compound	space group	system	theory	remark	result	experimental value
orthorhombic Hf2ZrCo4Si4	No. 71	neutral interstitial H atom, supercell size: 33 atoms	DFT-PBEsol	-	density of states within about 0.4 eV of the Fermi level 0.628 states/eV per atom	-
amorphous O0.6667Te0.3333	-	O vacancy defect, site-averaged	DFT-HSE06	this method missed its lab check; a learned potential made the glass	vertical level above valence band (charge -1 to 0) 1.26 eV; vertical level below conduction band (charge -1 to 0) 2.67 eV; vertical level above valence band (charge -1 to -2) 3.40 eV; vertical level below conduction band (charge -1 to -2) 0.52 eV; vertical level above valence band (charge -2 to -1) 1.12 eV; vertical level below conduction band (charge -2 to -1) 2.80 eV	-
Pb3O4 (110)/Pd3P2S8 (0001) junction	-	-	r²SCAN+rVV10 with HSE06 band edges	-	valence offset (film less substrate) 1.27 eV; conduction offset (film less substrate) 0.49 eV	-
orthorhombic ordered W0.0625Mo0.9375	No. 65	-	DFT-r2SCAN	-	resistivity times mean free path along worst axis 6.98 ×10⁻¹⁶ Ω m²	-
rhombohedral Rb2BaOsO6	No. 148	-	DFT-r2SCAN	-	quadrupole coupling size (Ba) 2.33 MHz; highest NQR line (Ba) 1.17 MHz; field gradient Vzz (O) 1.96 ×10²¹ V/m²; field gradient's asymmetry (O) 0.01; quadrupole coupling size (O) 1.21 MHz; highest NQR line (O) 0.364 MHz	-
trigonal MnNi2Ga3	No. 164	-	DFT-r2SCAN	-	largest atomic moment 3.48 μB; magnetisation 0.00 T; size of the spin polarisation at Fermi level 0.00 %; lead of parallel spins over the best other order -17 meV per magnetic atom	-
trigonal CaMgCu2As2	No. 164	-	DFT-HSE06	-	theoretical band gap 0.4 eV	-
film of Al2Be2O5 on ML MoS2	-	-	r²SCAN with hybrid band edges	a learned potential made the glass; this method failed its lab check	electron barrier 2.913 eV; hole barrier 2.667 eV	-
trigonal Cs3KHg2Cl8	No. 164	-	r²SCAN+rVV10 shifted to the HSE06 gap	-	refractive index at 589 nm (across c) 1.68; refractive index at 589 nm (along c) 1.77	-
orthorhombic BaMgAg	No. 62	-	DFT-r2SCAN	-	interband ε2 (0.5 eV) 68; interband ε2 (0.75 eV) 44; interband ε2 (1 eV) 38; interband ε2 (1.25 eV) 25; interband ε2 (1.5 eV) 16; interband ε2 (2 eV) 11	-
triclinic Ni2B	No. 2	-	DFT-r2SCAN	-	volume 9 Å³/atom	Ni2B (I4/mcm): volume 8.82 Å³/atom (diffraction)
monoclinic MnAsO4·H2O	No. 15	-	r²SCAN+U	-	quadrupole coupling size (H) 0.214 MHz; highest NQR line (H) 0.165 MHz; field gradient Vzz (As) -1.92 ×10²¹ V/m²; field gradient's asymmetry (As) 0.53; quadrupole coupling size (As) 14.4 MHz; highest NQR line (As) 7.54 MHz	-